Calculated properties

Cs2NaLuF6 (#225) by PBEsol ΔSCF, scaled to measurement => estimated energy of the first Ce³⁺ 4f–5d absorption band 4.06 eV
LaPd2Ge2 (I4/mmm) by DFT-PBEsol (remark: without LO-TO splitting) => ω_max(Γ) 229 cm-1